crystal	symmetry	case	expt.	functional	volume per atom [Å3/atom]
tin(II) bromide	Pnma, No. 62	-	-	vdW-DF-cx	29.5
RbKCu2H4	P2/c	-	-	r²SCAN	16.6
Sc₃Ta₃O₂Se₁₀	P-1, No. 2	-	-	r²SCAN+rVV10	22.6
NaMgCl3	R-3	-	-	r²SCAN+rVV10	22.3
ZnCdS₂	Cm, No. 8	-	-	r²SCAN	22.3
TlAlSSe	R3m	-	-	PET-OMAD-S (machine-learned potential)	21.7
LiRhIn₂	Fm-3m, No. 225	-	-	PET-OMAD-S (machine-learned potential)	16.6
Mg₄BeH₄(BH₄)₆	P-4, No. 81	-	-	r²SCAN	13.8
Heusler Co₂TiGe	-	-	-	r²SCAN	12.2
manganese(II,III) oxide	Cmmm, No. 65	-	Mn3O4 (I41/amd): volume 11.21 Å³/atom (diffraction)	r²SCAN+U	11.7
Ba₂BiFeO₆	Fm-3m, No. 225	-	-	r²SCAN+U	14.1
L12 NaPb₃	-	-	volume 28.93 Å³/atom (diffraction)	r²SCAN	29.3
IrPtBe2	Fm-3m	-	-	GGA-PBE	11.2
HgNiMn₂O₆	R-3, No. 148	-	-	GGA-PBE	10.8
CsMgAs	P4/nmm	-	-	r²SCAN+rVV10	30.2
AgBiPo₂	R-3m, No. 166	-	-	r²SCAN+rVV10	31.0
BiSBr	C2/m	-	BiSBr (Pnma): volume 26.00 Å³/atom (diffraction)	r²SCAN+rVV10	28.0
BaSrPt	R3m, No. 160	-	-	r²SCAN	42.3
PuSnAsP	P4/nmm, No. 129	-	-	GGA-PBE	24.1
Ag3BO3-I	R32	-	volume 13.59 Å³/atom (diffraction)	GGA-PBE	14.0
hexaindium heptasulfide	P2₁/m, No. 11	-	volume 22.86 Å³/atom (diffraction)	r²SCAN	23.4
CsRb₂AlF₆	P2₁/m, No. 11	-	-	r²SCAN	17.9
perovskite cesium cadmium fluoride	-	-	-	LDA	16.8
Ir₃PtB	P-3m1, No. 164	-	-	r²SCAN	13.0
potassium tetrafluoroborate	I4₁/a, No. 88	-	KBF4 (Pnma): volume 13.90 Å³/atom (diffraction)	r²SCAN+rVV10	13.0
YbGaH	Cmcm	-	-	r²SCAN	15.9
Ra₃AsI₃	R3c, No. 161	-	-	r²SCAN+rVV10	42.9
diamond-cubic germanium	-	at 1.5 GPa	Ge (Fd-3m) at ambient pressure: volume 22.63 Å³/atom (298 K, diffraction)	Tersoff (force field)	22.2
Na₂Sn₂O₃	C2, No. 5	-	-	r²SCAN	17.5
rhombohedral aluminum carbide	-	-0.5% biaxial strain in the (0001) plane	unstrained Al4C3 (R-3m): volume 11.42 Å³/atom (diffraction)	GGA-PBEsol	11.4
Pt6Be2Al7	R-3	-	-	r²SCAN	15.1
Ti₂TaAl₅	P4/mmm, No. 123	-	-	GGA-PBEsol	15.8